{"formula": "TiTa6Mo5", "sg": "No. 65", "xc": "DFT-r2SCAN", "occupation n_3d per Ti atom": 2.8, "occupied Ti 3d band centre relative to EF [eV]": -1.38, "occupation n_5d per Ta atom": 3.9, "occupied Ta 5d band centre relative to EF [eV]": -2.00, "occupation n_4d per Mo atom": 5.4, "occupied Mo 4d band centre relative to EF [eV]": -1.98}
{"formula": "CuIrO2", "sg": "No. 187", "xc": "DFT-r2SCAN", "density ρ [g/cm^3]": 11.27, "decomposition energy (negative if stable) [meV per atom]": 228, "E_coh [eV atom⁻¹]": 4.69, "total density of states (TDOS) at EF [per eV per atom]": 0.67}
{"formula": "Cs2CdPb", "sg": "No. 63", "case": "(100) face", "xc": "r2SCAN+rVV10", "valence band maximum below the vacuum level [eV]": 1.7}
{"formula": "silicon dicarbodiimide", "sg": "No. 224", "case": "Se_i", "xc": "r2SCAN, against HSE06's band edges", "position of the defect's donor level below E_CBM [eV]": 4.25, "acceptor energy level EA measured from the top of the valence band [eV]": 2.86, "depth of the deepest CTL from the closest band edge [eV]": 2.71}
{"formula": "BaNdInO4", "sg": "No. 14", "lab value": "volume = 15.78 Å³/atom (293 K, diffraction)", "xc": "r2SCAN+rVV10", "V/N [A^3/atom]": 16}
{"formula": "Nb2B3", "sg": "Cmcm", "xc": "DFT-r2SCAN", "real part of the dielectric constant at a wavelength of 633 nm": -2.9, "imaginary part of the dielectric function at 633 nm": 19}
{"formula": "Cs3CoO4", "sg": "No. 62", "xc": "r2SCAN+U", "net magnetization [μB per atom]": 0.5}
{"formula": "NaSr2BiO", "sg": "No. 123", "xc": "r2SCAN+rVV10", "ΔE_hull [meV per atom]": 21, "E_coh [eV atom⁻¹]": 3.83, "density ρ [g/cm^3]": 5.64, "ΔEf with SOC [eV atom⁻¹]": -1.732}